Values from experiment

Researchers measured Pt3Al (Cu3Au type, Pm-3m, 4 atoms per cell) and found that its cell volume V is 58.23 Å³.
Researchers measured Tb2Pd2In (P4/mbm, 10 atoms per cell, neutron diffraction) and found that its cell volume V is 218.8 Å³.
Researchers measured ThPt2 (I4/mmm, Z = 4) and found that its cell volume V is 248.3 Å³.
When CaV2O4 (Pnma, Z = 4, diffraction) is measured, the cell volume V is 295.2 Å³.
When InAg3 (Pm-3m, Z = 1, diffraction) is measured, the cell volume V is 71.16 Å³.
Researchers measured TiFe6Ge6 (P6/mmm, Z = 1, diffraction) and found that its cell volume V is 173.8 Å³.
When Mn17Si2C4 (P21/m, Z = 2, 293 K, diffraction) is measured, the cell volume V is 495.1 Å³.
When Cr2O3 (corundum, R-3c, hexagonal axes, Z = 6) is measured, the cell volume V is 286.8 Å³.
Researchers measured Sr2Nb2O7 (Pna21, 88 atoms per cell, diffraction) and found that its cell volume V is 1206 Å³.
When LuAg2 (MoSi2 type, I4/mmm, Z = 2) is measured, the cell volume V is 119.9 Å³.
Researchers measured LaCu3Cr4O12 (Im-3, Z = 2, 300 K, time-of-flight neutron powder diffraction) and found that its cell volume V is 392.2 Å³.
Researchers measured Cr23C6 (complex cubic, Fm-3m, Z = 4, 298 K) and found that its cell volume V is 1208 Å³.
When Sr5Cd3 (I4/mcm, 32 atoms per cell, diffraction) is measured, the cell volume V is 1261 Å³.
When Cu2CoSiS4 (I-42m, 16 atoms per cell, 295 K, powder XRD) is measured, the cell volume V is 287 Å³.
When YbAgGe (P-62m, Z = 3, diffraction) is measured, the cell volume V is 178.3 Å³.
When MnGa2O4 (Fd-3m, Z = 8, powder) is measured, the cell volume V is 600.1 Å³.
When YFe2 (Fd-3m, 24 atoms per cell) is measured, the cell volume V is 400.6 Å³.
When Cr3Ge (A15, Pm-3n, 8 atoms per cell) is measured, the cell volume V is 99.25 Å³.
When Ho4CdPt (F-43m, 96 atoms per cell, Guinier powder X-ray diffraction) is measured, the cell volume V is 2489 Å³.
When Ba2Si2PbSO10 (Pnma, Z = 4, 296 K, diffraction) is measured, the cell volume V is 968.5 Å³.
When V3Ni (cubic, Pm-3n, 8 atoms per cell) is measured, the cell volume V is 103.9 Å³.
Researchers measured HgMg (cP2, Pm-3m, 2 atoms per cell) and found that its cell volume V is 41.06 Å³.
Researchers measured Ca5As4H10O20 (C2/c, 156 atoms per cell, diffraction) and found that its cell volume V is 1865 Å³.
Researchers measured Sr2ZnO2Cu2Se2 (tetragonal Sr2Mn3Sb2O2 type, I4/mmm, Z = 2, 298 K, powder X-ray diffraction) and found that its cell volume V is 304.1 Å³.
Researchers measured BaBiO3 (C2/m, 20 atoms per cell, diffraction) and found that its cell volume V is 330.1 Å³.
When PbLi (bcc, Pm-3m, 2 atoms per cell, 629 K, X-ray diffraction) is measured, the cell volume V is 46.14 Å³.
When Y2O2S (hexagonal La2O3 type, P-3m1, 5 atoms per cell) is measured, the cell volume V is 81.21 Å³.
When NiAu2F8 (P21/c, Z = 2, diffraction) is measured, the cell volume V is 305.5 Å³.
When MgGeO3 (R-3, hexagonal axes, Z = 6, diffraction) is measured, the cell volume V is 290.2 Å³.
When CrTe (NiAs type, P63/mmc, Z = 2) is measured, the cell volume V is 85.76 Å³.
When Ba4Sm2Cu2O9 (P-4n2, 34 atoms per cell, diffraction) is measured, the cell volume V is 561.2 Å³.
When NdP (NaCl type, Fm-3m, Z = 4) is measured, the cell volume V is 199 Å³.